According to HSE, α-manganese pyrovanadate (#2) has a maximum magnitude of the atomic-sphere moment μ(Mn) of 4.21 μ_B and a maximum magnitude of the atomic-sphere moment μ(V) of 0.17 μ_B. In experiments on it, the ordered moment is 5.19 μB (alpha, triclinic, single crystal, for Mn, 4 K, single-crystal neutron diffraction refinement).

At the HSE level, BaMg₃₀NiO₃₂ (#123) shows a maximum magnitude of the atomic-sphere moment μ(Ni) of 1.65 μ_B.

At the HSE level, cobalt(III) phosphate (CoPO₄) (#29) shows a maximum magnitude of the atomic-sphere moment μ(Co) of 2.99 μ_B and a maximum magnitude of the atomic-sphere moment μ(O) of 0.14 μ_B. Measurements on CoPO4 (Pnma) find an ordered moment of 3.1 μB (for Co, neutron powder diffraction).

According to HSE, Li2AgGeF8 (Cmmm) has a maximum magnitude of the atomic-sphere moment μ(Ag) of 0.59 μ_B and a maximum magnitude of the atomic-sphere moment μ(F) of 0.11 μ_B.